Simulation summary

Compound, Symmetry, System, Theory, Cell volume per atom [Å³/atom], experiment
antifluorite Mg2Si, -, -, DFT-PBEsol, 21.1, volume = 21.22 Å³/atom (diffraction)
NaInTe2, R-3m, -, DFT-r2SCAN, 30.4, NaInTe2 (I4/mcm): volume = 31.53 Å³/atom (diffraction)
hexagonal Pd2Ge, P-62m, +2% biaxial strain in the (0001) plane, SevenNet-l3i5 (machine-learned potential), 15.5, -
Y5Mg4Pt2, Pbam, -, DFT-r2SCAN, 25.1, -
SrCa2LaNi, P4/mmm, -, PET-OMat-S (machine-learned potential), 36.3, -
orthorhombic Co4Zr3Ge4, Immm, -, DFT-PBEsol, 14.5, -
tetragonal GaRhLa, P4/nmm, -, DFT-r2SCAN, 22.5, -
cubic Be4Pd3Co, Im-3m, NM calculation, DFT-r2SCAN, 10.5, -